Computed values

r²SCAN+rVV10 with HSE06 band edges run on F-43m GaP(100) on I-42d ZnGeAs2(100), fit 3 (remark: not checked against measurements) finished: valence offset (film less substrate) = -0.61 eV, conduction offset (film less substrate) = 0.58 eV
DFT-r2SCAN run on L10 titanium aluminide finished: shear modulus = 76 GPa, Young's modulus = 187 GPa; vs observed: TiAl (γ, P4/mmm): shear modulus = 70.1 GPa, Young's modulus = 170 GPa (approximate value)
HSE06 with spin–orbit coupling run on interface of Zn0.9375Mg0.0625S0.0625Se0.9375 with ZnS0.3125Se0.1875Te0.5 (substrate: GaAs(001)) finished: electron barrier from the first layer into the second = 0.359 eV, hole barrier from the first layer into the second = -0.701 eV, calculated first layer's gap = 2.402 eV, calculated second layer's gap = 2.060 eV
AM05 run on orthorhombic O4 Sb1 Tl1 (space group Cmmm), (010) surface plane, 10.8 Å slab finished: surface electron affinity = 6.9 eV
DFT-r2SCAN run on Sr3Al2O6 (space group I4/mmm), at 300 K finished: lattice thermal conductivity = 8.9 W/(m K), isotopically pure lattice thermal conductivity = 9.0 W/(m K), lattice thermal conductivity in 100 nm grains = 6.5 W/(m K), lattice thermal diffusivity = 3.6 mm²/s, isochoric heat capacity = 2.51 MJ/(m³ K), heat capacity weighted anharmonic linewidth percent of frequency = 1.8
DFT-r2SCAN run on PaC2 (space group I4/mmm), (110) surface, ending in PaC2 over PaC2 finished: tensile surface stress averaged over directions = 1.9 N/m
DFT-PBEsol run on L12 AuCu3 (space group Pm-3m), Fe substitutional on Au (FeAu), 1/8 substitution (remark: doubtful) finished: net spin moment of the cell = 2.441 μB
HLE17 run on rhombohedral Se1 Te2 (space group R3m) finished: calculated band gap = 0.6 eV
DFT-r2SCAN run on orthorhombic Ag3 N5 O6 (space group Cmc21), (110) surface plane, O termination above O, N (out of AgNO), AgO (out of AgNO) and AgNO2, from the bulk band edges finished: surface ionization energy = 6.5 eV
DFT-r2SCAN run on orthorhombic Rh2 Sc7 Te2 (space group Imm2) finished: electrons per atom (filled shells, Sc 3d) = 1.8, band centre from the Fermi level (filled shells, Sc 3d) = -1.74 eV, electrons per atom (filled shells, Rh 4d) = 8.4, band centre from the Fermi level (filled shells, Rh 4d) = -2.81 eV, electrons per atom (filled shells, Te 5s) = 1.7, band centre from the Fermi level (filled shells, Te 5s) = -12.50 eV
DFT-r2SCAN run on tetragonal Mg4 Pd1 Y5 (space group P4/mmm) finished: states at the Fermi level = 0.74 per eV per atom
DFT-r2SCAN run on Hf2ZrCoCu2Al3 (space group Amm2) finished: states at the Fermi level = 0.63 per eV per atom
r²SCAN+rVV10 run on tetragonal ordered Cd0.5Zn0.5SnSb2 (space group I-4) finished: elastic constant (C11) = 67.3 GPa, elastic constant (C12) = 37.4 GPa, elastic constant (C13) = 37.0 GPa, elastic constant (C33) = 68.1 GPa, elastic constant (C44) = 30.6 GPa, elastic constant (C66) = 30.6 GPa
DFT-r2SCAN run on tetragonal Al1 In8 La2 (space group P4/mmm) finished: states at the Fermi level per eV per atom of its element (La 5d) = 0.48, states at the Fermi level per eV per atom of its element (La 4f) = 0.15, states at the Fermi level per eV per atom of its element (In 5s) = 0.091, states at the Fermi level per eV per atom of its element (In 5p) = 0.28, states at the Fermi level per eV per atom of its element (Al 3p) = 0.15
MACE-MPA-0 (machine-learned potential) run on monoclinic ordered MoCoGe0.25Si0.75 (space group C2), Al substitutional on Si (AlSi) (site 1 of 2), 1/9 substitution finished: substitution energy = 0.2 eV
DFT-r2SCAN run on tetragonal Ag2 Al1 Ca1 S4 (space group I-42m) finished: electrons per atom (filled shells, Ag 4d) = 9.7, band centre from the Fermi level (filled shells, Ag 4d) = -4.05 eV, electrons per atom (filled shells, Al 3p) = 1.7, electrons per atom (filled shells, S 3p) = 4.9, band centre from the Fermi level (filled shells, S 3p) = -3.02 eV
LAK run on orthorhombic Ca1 Mn2 O4 (space group Pbcm) finished: lattice constant a = 3.191 Å, lattice constant b = 10.135 Å, lattice constant c = 9.725 Å; vs observed: a = 3.159, b = 9.996, c = 9.678 Å (300 K, diffraction, on the paper's own axes)
DFT-r2SCAN run on pyrite platinum diphosphide finished: strongest Raman line = 482 cm-1, strongest Raman line percent of area = 57, strongest Raman line efficiency = 12000 ×10⁻⁹ per cm per sr, total Raman efficiency = 22000 ×10⁻⁹ per cm per sr, mean electronic permittivity = 17.18
r²SCAN+rVV10 run on rhombohedral Be2 Mg3 Se2 Te3 (space group R3m), (0001) in-plane biaxial strain of -2% finished: electron effective mass = 0.24 electron masses
DFT-HSE06 run on orthorhombic Cd1 Cr1 In1 S4 (space group Imma) finished: calculated band gap = 2.4 eV
DFT-PBEsol run on trigonal ordered InP0.25As0.25Sb0.5 (space group P3m1), (11-20) surface plane, 11.0 Å slab finished: calculated band gap = 0.7 eV
r²SCAN+rVV10 run on orthorhombic Nb1 S2 Se2 Tl3 (space group Fmm2) finished: electron mass (along b) = 0.95 m_e, electron mass (along c) = 1.3 m_e, electron mass (along a) = 1.8 m_e
PBEsol on HSE06 bands with spin–orbit coupling run on cristobalite-like germanium diselenide (space group I-42d), CB electrons finished: highest phonon energy = 39 meV
r²SCAN with spin–orbit coupling run on rhombohedral strontium titanate (SrTiO3) (space group R-3c), hole-type charge carriers finished: Seebeck coefficient at 300 K (doping 1e+18 per cm³) = 749 μV/K, Seebeck coefficient at 300 K (doping 1e+19 per cm³) = 551 μV/K, Seebeck coefficient at 300 K (doping 1e+20 per cm³) = 353 μV/K, Seebeck coefficient at 300 K (doping 1e+21 per cm³) = 164 μV/K
DFT-r2SCAN run on BaBi2Ga2O7 (space group C2) finished: switching barrier upper bound = 77.7 meV/atom, polar well depth upper bound = 77.7 meV/atom, ideal switching field upper bound = 122 MV/cm, non-polar reference's energy above the crystal = 77.7 meV/atom
DFT-r2SCAN run on hexagonal La1 Mg3 (space group P63/mmc) finished: plasma frequency = 2.45 eV, rms Fermi velocity = 2.66 ×10⁵ m/s, resistivity times mean free path = 23.2 ×10⁻¹⁶ Ω m², lowest plasma frequency = 2.31 eV, highest plasma frequency = 2.72 eV, resistivity times mean free path along best axis = 18.4 ×10⁻¹⁶ Ω m²
DFT-r2SCAN run on monoclinic N1 Nb3 Ta1 (space group P2/m) finished: elastic constant (C46) = -10.2 GPa
DFT-r2SCAN run on triclinic Ba1 Dy1 Nb1 O6 Sr1 (space group P-1) (remark: 4f levels left out) finished: energy above hull = 13 meV/atom, density = 6.54 g/cm³
r²SCAN+U+rVV10 run on rhombohedral MnTiF6·6H2O (space group R-3) finished: vibrational free energy (50 K) = 175 meV/atom, vibrational free energy (100 K) = 173 meV/atom, vibrational free energy (200 K) = 164 meV/atom, vibrational free energy (298 K) = 149 meV/atom, vibrational free energy (600 K) = 74 meV/atom, vibrational free energy (1000 K) = -69 meV/atom
GW (G0W0@r²SCAN) run on monoclinic As1 Cu1 P1 (space group P21/c) finished: quasiparticle weight at valence top = 0.75, quasiparticle weight at conduction bottom = 0.76
r²SCAN with spin–orbit coupling run on Hg5Te4S (space group R3m), electrons (remark: The undoped crystal's own electrons and holes change the coefficient by 10 μV/K or more up to 10¹⁹ per cm³ at 300 K, up to 10²⁰ at 600 K and up to 10²⁰ at 900 K, and the second set's often at heavier doping and lower temperature too. Those values hang on the gap, and on giving electrons and holes the same relaxation time. r2SCAN usually makes a gap too narrow) finished: Seebeck coefficient at 300 K (doping 1e+19 per cm³) = -117 μV/K, Seebeck coefficient at 300 K (doping 1e+20 per cm³) = -84 μV/K
DFT-r2SCAN run on FeNb3S6 (space group P6322), (0001) surface, ending in half a plane of Fe over 3 S finished: work function = 4.4 eV